formula & space group & case & functional & remark & result & experimental value \\
\hline
Sr2FeSnO6 & P21/c & - & r2SCAN+U & - & ρ 5.96 g/cm³; formation energy ΔE$_{cp}$ relative to the most competing phases 55 meV/atom; N(E$_{F}$) 0.14 per eV per atom & - \\
Ca2CuFeO3Se & P4/nmm & - & DFT-r2SCAN & - & magnetization M 0.00 μ_B/atom & - \\
Li2CrCl4 & Fdd2 & - & r2SCAN+U & - & formation energy from the elements -1.72 eV atom⁻¹ & - \\
AuScGe & P6$_{3}$mc & (0001)-plane biaxial strain: -3% & AM05 & - & elastic strain energy 30.14 meV/atom; ⟨σ$_{∥}$⟩ (tension positive) -9.143 GPa & - \\
TiCoGe & P-62m & - & DFT-PBE & - & bulk modulus B 165 GPa & - \\
Sn$_{2}$CuPd & P$\bar{3}$m1 & - & PET-OMat-S (machine-learned potential) & - & G$_{VRH}$ 21.20 GPa; aggregate Young's modulus Y (VRH) 58.82 GPa; elastic tensor component C$_{11}$ 102.7 GPa; elastic tensor component C$_{12}$ 85.47 GPa; elastic tensor component C$_{13}$ 69.72 GPa; elastic tensor component C$_{33}$ 129.4 GPa & - \\
BaSe$_{2}$H$_{2}$ & C2/c & - & DFT-HSE06 & - & calculated lowest direct bandgap 3.36 eV & - \\
KHgC$_{3}$N$_{3}$ & Cmcm & - & r2SCAN+rVV10 & - & calculated lowest direct bandgap 3.96 eV & - \\
NbVS6 & P-1 & - & r2SCAN+rVV10 & - & highest hole effective mass in any crystal direction 10.57 m0; energy separation to the next band at the valence band maximum 0.49 eV; smallest vertical gap to the next band up among states near the conduction band edge 0.00 eV; minimum splitting between the top two valence bands near the VBM 0.07 eV; avg. intralayer electron eff. mass 0.47 m0 & - \\
RbBe$_{2}$BO$_{3}$F$_{2}$ & R32 & - & DFT-r2SCAN & - & magnetization M 0.00 μ_B/atom & - \\
PtHfSi & F$\bar{4}$3m & - & DFT-PBEsol & - & cell length a 6.039 angstrom; ρ 12.11 g/cm³; nearest-neighbor distance averaged over all atoms 2.615 angstrom; minimum first-shell coordination distance d$_{min}$ of Hf 2.615 angstrom; maximum first-shell bond length around hafnium 2.615 angstrom & - \\
rock-salt NbC & Fm-3m & - & DFT (LDA) & - & volume per atom 10.9 Å^3/atom & volume 11.16 Å³/atom (diffraction) \\
AlTi$_{2}$N MAX phase & - & (0001)-plane biaxial strain: +0.5% & DFT-PBEsol & - & N(E) within ~0.2 eV of E$_{F}$ 0.464 states/eV per atom; elastic strain energy 0.656 meV/atom; ⟨σ$_{∥}$⟩ (tension positive) 1.693 GPa & - \\
VSi2 & Fddd & - & DFT-r2SCAN & - & highest Γ-point phonon frequency without LO–TO splitting 481 cm-1; frequency of the lowest-lying optical mode 208 cm-1; RMS phonon frequency 314 cm-1 & - \\
K$_{2}$GeBr$_{6}$ & I4/m & - & r2SCAN+rVV10 & - & formation energy from the elements -1.22 eV atom⁻¹ & - \\
B2 ZrPd & Pm-3m & - & DFT-r2SCAN & - & ρ 8.82 g/cm³; formation energy ΔE$_{cp}$ relative to the most competing phases 104 meV/atom; cohesive energy of the solid 5.46 eV atom⁻¹; N(E$_{F}$) 1.09 per eV per atom & - \\
NdO2 & Pa-3 & - & DFT-PBE & - & volume per atom 16.0 Å^3/atom & - \\
NbKO$_{2}$ & P6$_{3}$/mmc & - & DFT-HSE06 & - & calculated electronic band gap 1.84 eV & - \\
LiGe$_{2}$As$_{3}$ & Cc & - & r2SCAN with spin-orbit coupling & - & VBM spin splitting (r2SCAN) 20 meV; valence-band-edge Rashba constant calculated with r²SCAN 0.43 eV Å; r²SCAN VB-edge uniaxial spin fraction 89 %; r2SCAN overall share of valence-band-edge spins along a single axis 88 %; r2SCAN spin splitting at the conduction band minimum 7 meV & - \\
Cu$_{3}$Pt & Pm$\bar{3}$m & (111)-plane biaxial strain: +0.75% & DFT-PBEsol & - & in-plane ρλ product 9.210 10⁻¹⁶ Ω m²; ρ × λ parallel to the c axis 8.116 10⁻¹⁶ Ω m²; elastic strain energy 1.326 meV/atom; ⟨σ$_{∥}$⟩ (tension positive) 2.361 GPa & - \\
PdMnCoF$_{6}$ & P312 & double counting: following, kelvin: 600 & PBEsol+DMFT at 600 K & - & magnetic-ion PDOS normalized to the total DOS at the poorer DMFT gap edge (0 when the gap is absent or determined by a wide band) 79 % & - \\
BNO$_{4}$ & I$\bar{4}$ & - & DFT-PBEsol & - & bulk modulus B 122 GPa & - \\
ZnNaP & P4/nmm & - & HSEsol & - & calculated lowest direct bandgap 1.67 eV; ρ 3.59 g/cm³; formation energy ΔE$_{cp}$ relative to the most competing phases -94 meV/atom & - \\
FeSi-type OsSi & - & - & GW (G0W0 from PBE) & - & calculated minimum direct band gap 0.893 eV & band gap 0.34 eV (cubic FeSi type, 300 K) \\
Ba(OH)Cl·2H$_{2}$O & P4/nmm & - & DFT-PBEsol & - & ρ 3.20 g/cm³ & - \\
CsVWO6 & Ima2 & - & DFT-r2SCAN & - & formation energy from the elements -2.47 eV atom⁻¹ & - \\
V$_{2}$BO$_{6}$C & P2/c & - & DFT-r2SCAN & - & ρ 3.95 g/cm³; cohesive energy of the solid 6.26 eV atom⁻¹; N(E$_{F}$) 0.12 per eV per atom & - \\
Ti$_{3}$Nd$_{2}$O$_{9}$ & C2/m & - & DFT-r2SCAN & without LO-TO splitting & highest phonon wavenumber at q = 0 (without LO–TO splitting) 885 cm-1 & - \\
BaCdGe & P-6m2 & - & DFT-PBEsol & - & logarithmic average phonon frequency ω$_{log}$ 7.4 meV; intrinsic London penetration depth 148 nm; ξ$_{clean}$ 1968 nm; λ⟨ω²⟩ 34 meV²; J$_{d}$ (clean limit) 0 MA/cm² & - \\
Nb$_{4}$O$_{5}$ & Cmmm & spin-unpolarized & DFT-r2SCAN & - & ρ 6.76 g/cm³; cohesive energy of the solid 6.83 eV atom⁻¹; N(E$_{F}$) 0.245 per eV per atom & - \\
Co$_{2}$FeMn$_{4}$ & R$\bar{3}$m & - & DFT-r2SCAN & - & magnetization M 1.01 μ_B/atom & - \\
PbIF & P4/nmm & - & r2SCAN+rVV10 & without LO-TO splitting & highest phonon wavenumber at q = 0 (without LO–TO splitting) 271 cm-1 & - \\